Computed values

With DFT (r2SCAN), we obtain for Ga4 Ru1 Sc5 in P4/mmm (remark: metallic, and in good metals electrons carry most of the heat) a bulk over shear modulus of 2.11, a longitudinal sound speed of 5.29 km/s, a transverse sound speed of 2.85 km/s, a mean sound speed of 3.18 km/s, a Debye temperature of 360 K and a minimum lattice thermal conductivity of 0.88 W/(m K). Calculations on Al1 C2 S1 V4 in P-6m2 with DFT (r2SCAN) (remark: metallic, and in good metals electrons carry most of the heat) yield a bulk over shear modulus of 1.41, a longitudinal sound speed of 8.49 km/s, a transverse sound speed of 5.12 km/s, a mean sound speed of 5.66 km/s, a Debye temperature of 746 K and a minimum lattice thermal conductivity of 2.0 W/(m K). With DFT (r2SCAN), we obtain for Ni1 Zn4 in I4/m (remark: metallic, and in good metals electrons carry most of the heat) a bulk over shear modulus of 2.49, a longitudinal sound speed of 4.80 km/s, a transverse sound speed of 2.46 km/s, a mean sound speed of 2.75 km/s, a Debye temperature of 350 K and a minimum lattice thermal conductivity of 0.99 W/(m K). Calculations on FePd4Zn in P4/mmm with DFT (r2SCAN) (remark: metallic, and in good metals electrons carry most of the heat) yield a bulk over shear modulus of 3.23, a longitudinal sound speed of 4.76 km/s, a transverse sound speed of 2.23 km/s, a mean sound speed of 2.51 km/s, a Debye temperature of 308 K and a minimum lattice thermal conductivity of 0.87 W/(m K). Calculations on Al5 Cu1 Te8 in C2 with r2SCAN+rVV10 yield a bulk over shear modulus of 1.68, a longitudinal sound speed of 3.76 km/s, a transverse sound speed of 2.17 km/s, a mean sound speed of 2.41 km/s, a Debye temperature of 230 K and a minimum lattice thermal conductivity of 0.47 W/(m K). Calculations on Co8 Nb3 Zr1 in P3m1 with DFT (r2SCAN) (remark: metallic, and in good metals electrons carry most of the heat) yield a bulk over shear modulus of 3.31, a longitudinal sound speed of 5.54 km/s, a transverse sound speed of 2.57 km/s, a mean sound speed of 2.90 km/s, a Debye temperature of 364 K and a minimum lattice thermal conductivity of 1.1 W/(m K). With DFT (r2SCAN), we obtain for In4 La1 Sr1 in Imm2 (remark: metallic, and in good metals electrons carry most of the heat) a bulk over shear modulus of 2.01, a longitudinal sound speed of 3.50 km/s, a transverse sound speed of 1.91 km/s, a mean sound speed of 2.13 km/s, a Debye temperature of 206 K and a minimum lattice thermal conductivity of 0.43 W/(m K). With DFT (r2SCAN), we obtain for Al1 Cu2 Ga1 O4 in P-3m1 a bulk over shear modulus of 2.39, a longitudinal sound speed of 7.01 km/s, a transverse sound speed of 3.64 km/s, a mean sound speed of 4.07 km/s, a Debye temperature of 555 K and a minimum lattice thermal conductivity of 1.7 W/(m K). Measurements on SiO2 (C2/c) find a mean speed of sound of 5.042 km/s (measured elastic constants). Measurements on SiO2 (amorphous, fused quartz) find a transverse speed of sound of 3.72 km/s (318 K, hypersonic, specimen A, Brillouin scattering). Measurements on SiO2 (hexagonal) find a Debye temperature of 602 K (from elastic constants). Measurements on SiO2 (quartz, P3121) find a longitudinal speed of sound of 6.05 km/s (isotropic average). Calculations on high tridymite (silicon(IV) oxide) with DFT (r2SCAN) yield a bulk over shear modulus of 2.74, a longitudinal sound speed of 10.9 km/s, a transverse sound speed of 5.41 km/s, a mean sound speed of 6.07 km/s, a Debye temperature of 704 K and a minimum lattice thermal conductivity of 1.8 W/(m K). Calculations on C6H6CaCl2N2O in Pc with r2SCAN+rVV10 yield a bulk over shear modulus of 2.53, a longitudinal sound speed of 3.76 km/s, a transverse sound speed of 1.91 km/s, a mean sound speed of 2.14 km/s, a Debye temperature of 272 K and a minimum lattice thermal conductivity of 0.76 W/(m K). In experiments on Cr2Se3 (R-3), the longitudinal speed of sound is 4.1 km/s and the transverse speed of sound is 2.5 km/s (polycrystal, quoted from Zhang et al.). With DFT (r2SCAN), we obtain for rhombohedral chromium sesquiselenide in R-3 (remark: metallic, and in good metals electrons carry most of the heat) a bulk over shear modulus of 1.46, a longitudinal sound speed of 4.64 km/s, a transverse sound speed of 2.77 km/s, a mean sound speed of 3.07 km/s, a Debye temperature of 334 K and a minimum lattice thermal conductivity of 0.76 W/(m K). With r2SCAN+U, we obtain for Fe2 O4 Sr1 in P2_1/c a bulk over shear modulus of 2.55, a longitudinal sound speed of 5.37 km/s, a transverse sound speed of 2.73 km/s, a mean sound speed of 3.06 km/s, a Debye temperature of 374 K and a minimum lattice thermal conductivity of 1.0 W/(m K). Calculations on Ni3RhPt2 in P4/mmm with DFT (r2SCAN) (remark: metallic, and in good metals electrons carry most of the heat) yield a bulk over shear modulus of 2.27, a longitudinal sound speed of 5.10 km/s, a transverse sound speed of 2.69 km/s, a mean sound speed of 3.00 km/s, a Debye temperature of 381 K and a minimum lattice thermal conductivity of 1.1 W/(m K). With r2SCAN+rVV10, we obtain for Cd1 K4 P2 in R-3m a bulk over shear modulus of 2.11, a longitudinal sound speed of 3.70 km/s, a transverse sound speed of 1.99 km/s, a mean sound speed of 2.23 km/s, a Debye temperature of 202 K and a minimum lattice thermal conductivity of 0.40 W/(m K). With r2SCAN+rVV10, we obtain for C16H12CdN10O6 in P-1 a bulk over shear modulus of 2.53, a longitudinal sound speed of 3.65 km/s, a transverse sound speed of 1.85 km/s, a mean sound speed of 2.08 km/s, a Debye temperature of 282 K and a minimum lattice thermal conductivity of 0.85 W/(m K). With DFT (r2SCAN), we obtain for Au3 Pt1 Sr2 in Pmm2 (remark: metallic, and in good metals electrons carry most of the heat) a bulk over shear modulus of 3.54, a longitudinal sound speed of 2.87 km/s, a transverse sound speed of 1.30 km/s, a mean sound speed of 1.46 km/s, a Debye temperature of 149 K and a minimum lattice thermal conductivity of 0.35 W/(m K).